DFT results

According to r2SCAN+rVV10, triclinic C$_{16}$H$_{24}$Cl$_2$N$_2$O$_4$ (space group P$\bar{1}$) has a V/N of 8.4 Å3/atom. In experiments on it, the volume is 8.71 Å³/atom (100 K, diffraction). At the r2SCAN level, La2CuAg3Al4 (space group P-4m2) shows a V/N of 20.8 Å3/atom. At the r2SCAN+rVV10 level, rhombohedral Na$_3$InU$_3$Se$_8$ (space group R$\bar{3}$m) shows a V/N of 27.2 Å3/atom. At the r2SCAN level, tetragonal MgNb$_2$Rh$_3$ (space group P4/mmm) shows a V/N of 15.4 Å3/atom. According to r2SCAN, monoclinic MgPd$_3$Pt$_6$ (space group P2$_1$/m) has a V/N of 15.1 Å3/atom. At the GFN1-xTB (tight binding) level, trigonal ordered Mo$_{0.25}$W$_{0.75}$S$_{1.75}$Te$_{0.25}$ (space group P3m1) (remark: doubtful: it relaxed to a cell whose proportions differ from the given one's by over 8%) shows a V/N of 17.4 Å3/atom. According to HSE06, tetragonal ordered BaMg$_{0.75}$Zn$_{0.25}$ (space group P4/mmm) ((001) biaxial strain, ε = +2.4%) has a V/N of 41.6 Å3/atom. At the CHGNet 0.3.0 (machine-learned potential) level, tetragonal HgInGa$_4$Se$_8$ (space group P$\bar{4}$2m) ((001) biaxial strain, ε = +1%) shows a V/N of 27.5 Å3/atom. At the r2SCAN+U level, tetragonal RbTl$_2$Cu$_2$F$_7$ (space group I4/mmm) shows a V/N of 15.6 Å3/atom. According to r2SCAN+U, FeNbF6 (space group P-1) has a V/N of 14.3 Å3/atom. As measured, FeNbF6 (P-1) has a volume of 14.43 Å³/atom (diffraction). At the r2SCAN level, tetragonal La$_2$FeRh$_3$As$_4$ (space group P$\bar{4}$m2) shows a V/N of 18.6 Å3/atom. According to r2SCAN+rVV10, monoclinic HgSn$_2$Bi$_2$ (space group C2/m) has a V/N of 28.7 Å3/atom. According to LDA, LuScV2O8 (space group I-4m2) has a V/N of 11.8 Å3/atom. At the r2SCAN level, reidite (ZrSiO$_4$) (space group I4$_1$/a) ((110) biaxial strain, ε = +0.75%) shows a V/N of 10.0 Å3/atom. When unstrained ZrSiO4 (I41/a) is measured, the volume is 10.09 Å³/atom (diffraction). At the PBEsol level, cubic LiCoC$_4$O$_4$ (space group P$\bar{4}$3m) (pressure: 8 GPa) shows a V/N of 14.8 Å3/atom. At the r2SCAN level, Ni3Hg2S2 (space group R-3m) shows a V/N of 16.7 Å3/atom. According to r2SCAN, tetragonal Sr$_2$PdGa$_3$Ge$_4$ (space group P$\bar{4}$m2) has a V/N of 21.0 Å3/atom. At the r2SCAN level, monoclinic Al$_5$N$_3$As$_2$ (space group C2) shows a V/N of 14.3 Å3/atom. According to r2SCAN+rVV10, orthorhombic KP$_5$ (space group Pmc2$_1$) has a V/N of 23.9 Å3/atom. At the r2SCAN level, tetragonal K$_2$SrTa$_2$O$_7$ (space group I4/mmm) shows a V/N of 14.4 Å3/atom. Experimentally, it has a volume of 14.42 Å³/atom (diffraction). According to PBEsol, monoclinic WV$_2$O$_6$ (space group C2) (ferromagnetic (110) sheets with alternating magnetization) has a V/N of 19.8 Å3/atom. Measurements on WV2O6 (P42/mnm) find a volume of 10.54 Å³/atom (diffraction). At the r2SCAN level, orthorhombic Sr$_6$Pt(CN$_2$)$_2$N$_3$ (space group P2$_1$2$_1$2) shows a V/N of 17.6 Å3/atom. At the r2SCAN level, rhombohedral CaAl$_2$ZrO$_6$ (space group R32) shows a V/N of 9.8 Å3/atom. At the PET-MAD-S 1.6 (machine-learned potential) level, tetragonal BaScTe$_2$F (space group P4/mmm) shows a V/N of 28.6 Å3/atom.